DFT results

DFT (r2SCAN) gives MgTa2S4 (space group Imm2) an energy above the convex hull of 50 meV per atom, a cohesive energy per atom of 5.54 eV/atom, a density of 6.66 g/cm3 and an energy of formation including the spin-orbit interaction of -1.323 eV/atom. r2SCAN+rVV10 gives Zr2BrCl3 (space group P-6m2) an energy separation between the two highest valence bands of 0.36 eV. DFT (r2SCAN) predicts that Ba2SrIn2O6 (space group I4/mmm) (at a temperature of 300 K) has a phonon frequency below which 50% of the heat is carried for a grain size of 100 nm of 77 cm⁻¹ and a phonon frequency below which 90% of the heat is carried for a grain size of 100 nm of 460 cm⁻¹. DFT (r2SCAN) predicts that La2PdAg3Sn4 (space group P-4m2) has a main component Vzz of the EFG tensor at La of 3.56 ×10²¹ V/m², a η of the EFG at La of 0.30, an unsigned quadrupole coupling constant (QCC) of La of 17.7 MHz, a highest zero-field quadrupole resonance frequency of the La nuclei of 3.76 MHz, a main component Vzz of the EFG tensor at Pd of -1.39 ×10²¹ V/m² and a η of the EFG at Pd of 0.00. DFT (r2SCAN) predicts that sodium scandium diphosphate (NaScP2O7) (space group P2_1/c) has a B/G ratio of 1.77, a longitudinal acoustic velocity of 6.15 km s⁻¹, a shear-wave speed cs of 3.49 km s⁻¹, an average sound velocity of 3.88 km s⁻¹, a Debye temperature of 493 K and a κ_min of 1.3 W/mK. r2SCAN+D3(BJ)-ATM gives Cs2Rb2Li2BiSb (space group Pm) a V/N of 41 A^3/atom. optB86b-vdW predicts that SrZn2GaSi (space group I4mm) (+1.6% uniaxial strain along [100]) has a mean density of states in a window of roughly ±0.2 eV centred on EF of 0.258 states/eV per atom. DFT (PBEsol) gives CdP2 (space group Pna21) an orientationally averaged electronic relative permittivity εr,∞ of 10.03 and a zero-frequency electronic refractive index (directional average) of 3.167. In experiments on CdP2 (P43212), the refractive index is 3.422 (single crystal, at 632.8 nm, in the basal plane, 293 K). In experiments on CdP2 (tetragonal), the electronic permittivity is 7.7 (single crystal, along c, 300 K, infrared reflectivity oscillator fit). MS0 predicts that TaRu3Al2 (space group P4/mmm) has a mean density of states in a window of roughly ±0.4 eV centred on EF of 0.371 states/eV per atom. DFT (r2SCAN) predicts that Y2NiGe (space group P2_1/m) has a heat of formation of -0.7 eV/atom. DFT (r2SCAN) predicts that ScRh2Ge (space group Cmcm) has a V/N of 16 A^3/atom. DFT (r2SCAN) predicts that rubidium dodecahydro-closo-dodecaborate (Rb2B12H12) (space group Fm-3) has an electron Fröhlich parameter αe of 3.15, a polaron binding energy for electrons of 58 meV, a polaronic electron mass of 1.1 mₑ and an effective longitudinal optical phonon frequency of 18 meV. DFT (PBEsol) gives YCd2AsO6 (space group R3) (using the YCd2SbO6 cell parameters) a lowest optical phonon frequency at Γ (imaginary shown as negative) of 72.82 cm⁻¹, an orientationally averaged electronic relative permittivity εr,∞ of 5.003 and a zero-frequency electronic refractive index (directional average) of 2.237. DFT (r2SCAN) gives Mn5Pd6In (space group P2/m) a net magnetic moment μ of 0.0 μB/atom. hybrid DFT (HSE06) predicts that Ba3V2O8 (space group R-3m) (+2% biaxial strain in the (0001) plane, other dimensions held) (remark: doubtful: two programs disagree under PBEsol) has an E_strained − E_unstrained of 5.324 meV per atom. PBE0 predicts that a calcium–carbon defect pair (CaAl–CAl) in α-aluminum oxide (remark: the host may rearrange around C_Al(-2)) has an Eb for (C_Al-Ca_Al)′′′ formed from C_Al′′ + Ca_Al′ (energy cost of separating the pair) of 0.15 eV. DFT (r2SCAN) gives MnPd2Au6 (space group C2/m) a 44 component of the elastic stiffness tensor in Voigt notation of 56.4 GPa, a 55 component of the elastic stiffness tensor in Voigt notation of 34.6 GPa, a 66 component of the elastic stiffness tensor in Voigt notation of 61.3 GPa, a 15 component of the elastic stiffness tensor in Voigt notation of 0.5 GPa, a 25 component of the elastic stiffness tensor in Voigt notation of -0.7 GPa and a 35 component of the elastic stiffness tensor in Voigt notation of -0.5 GPa. r2SCAN+U gives Cr2PaMoO8 (space group C2) an effective density of states in the valence band at 300 K of 1.1e+20 cm⁻³, a VB1–VB2 splitting in the spin channel of the VBM of 0.33 eV and a ΔE to VB top of opposite spin of 1.20 eV. r2SCAN+rVV10 gives Cs2In2Bi2O (space group C2/m) a main component Vzz of the EFG tensor at Cs of 2.38 ×10²¹ V/m², a η of the EFG at Cs of 0.85, an unsigned quadrupole coupling constant (QCC) of Cs of 0.197 MHz, a highest zero-field quadrupole resonance frequency of the Cs nuclei of 0.039 MHz, a main component Vzz of the EFG tensor at In of 3.00 ×10²¹ V/m² and a η of the EFG at In of 0.10. PET-OMat-S (machine-learned potential) predicts that AgIn3As2Te2 (space group P-4m2) has an incompressibility of 41 GPa. DFT (r2SCAN) gives full-Heusler ScPd2Sn a λ_dip (reflectance) of 470 nm and a minimum reflectance of the dip of 32 %. HSE06+SOC gives electrons in CuAlS2 (space group P-4m2) a thermoelectric power (TEP) at 900 K with doping of 1e+18 per cubic centimetre of -538 μV K⁻¹, a thermoelectric power (TEP) at 900 K with doping of 1e+19 per cubic centimetre of -348 μV K⁻¹, a thermoelectric power (TEP) at 900 K with doping of 1e+20 per cubic centimetre of -198 μV K⁻¹ and a thermoelectric power (TEP) at 900 K with doping of 1e+21 per cubic centimetre of -114 μV K⁻¹. DFT (r2SCAN) predicts that LaTiIr2Zn (space group I-4m2) has a CIELAB lightness of 78, an a* (CIELAB colour) of 3, a b* (CIELAB color) of 0.00 and a C* of 3. r2SCAN+rVV10 gives rock-salt calcium selenide a phonon free energy at 50 K of 28 meV per atom, a phonon free energy at 100 K of 25 meV per atom, a phonon free energy at 200 K of 5 meV per atom, a phonon free energy at 298 K of -25 meV per atom, a phonon free energy at 600 K of -162 meV per atom and a phonon free energy at 1000 K of -403 meV per atom. r2SCAN+U gives K4PaPu3O12 (space group Im-3m) an energy above the convex hull of 21 meV per atom and a density of 6.91 g/cm3. DFT (r2SCAN) gives Ti4C2ON (space group P2/m) a ρλ product along the least favorable axis of 14.5 ×10⁻¹⁶ Ω m². PET-OMat-S (machine-learned potential) predicts that LaCo2PbSi (space group I4mm) has a lowest optical phonon frequency at Γ (imaginary shown as negative) of 100.5 cm⁻¹. DFT (r2SCAN) predicts that ScGa2AlO6 (space group C2/c) has a ⟨q_Bader⟩(Sc) of 2.10 e, a ⟨q_Bader⟩(Ga) of 1.94 e, a ⟨q_Bader⟩(Al) of 2.60 e and a ⟨q_Bader⟩(O) of -1.43 e. r2SCAN+rVV10 shifted to the HSE06 gap gives C16H40As2N2Se6 (space group P-1) a direct absorption onset at α = 1 μm⁻¹ of 3.08 eV, a calculated absorption onset energy minus bandgap of 0.07 eV, a direct absorption onset at α = 10 μm⁻¹ of 3.16 eV, an α at 589 nm (direct transitions only) of 0.00 per μm and an ideal solar cell efficiency for a 0.5 μm thick absorber with direct absorption only of 3.8 %. r2SCAN+rVV10 gives calcite calcium carbonate a heat of formation of -2.5 eV/atom. Experimentally, it has a formation enthalpy of -1206.9 kJ/mol, or -2.5018 eV/atom (calcite, 298 K). DFT (r2SCAN) gives Ti4N5 (space group P-1) a shear modulus μ of 163 GPa and a Young modulus of 397 GPa. r2SCAN+rVV10 with HSE06 band edges predicts that a magnesium antisite on the tin site (MgSn) in Mg4SnSe6 (space group Cc) (in the growth environment that most promotes this defect) (remark: further charges may be stable) has an energy of formation for net charge 0 with the electron chemical potential at the VBM of 1.45 eV, an energy of formation for net charge -1 with the electron chemical potential at the VBM of 2.76 eV and an energy of formation for net charge -2 with the electron chemical potential at the VBM of 4.32 eV.